Reported measurements

| composition | conventional cell volume [Å³], measured |
|---|---|
| SmTiClO3 (C2/m, 24 atoms per cell, diffraction) | 371 |
| TmBi2BrO4 (P4/mmm, Z = 1, powder X-ray diffraction) | 136 |
| ReSi2 (MoSi2 type, I4/mmm, Z = 2, high-temperature phase) | 75 |
| CaCu3Ti4O12 (Im-3, 40 atoms per cell) | 402 |
| FePd3 (ordered AuCu3 type, Pm-3m, 4 atoms per cell, 296 K, X-ray powder diffraction) | 57 |
| GeH15C3N3O3 (P312, Z = 2, 296 K, diffraction) | 363 |
| H6C5N4O (P21, 64 atoms per cell, 295 K, diffraction) | 599 |
| C6H7ON2 (P21/c, 64 atoms per cell, 288 K, diffraction) | 597 |
| NaZr2PdF11 (C2/m, Z = 2, diffraction) | 444 |
| Ba3Pb5 (Cmcm, Z = 4, structure refinement) | 1150 |
| TiPt3 (P-3m1, 28 atoms per cell, diffraction) | 409 |
| TbNiSb (F-43m, Z = 4, diffraction) | 253 |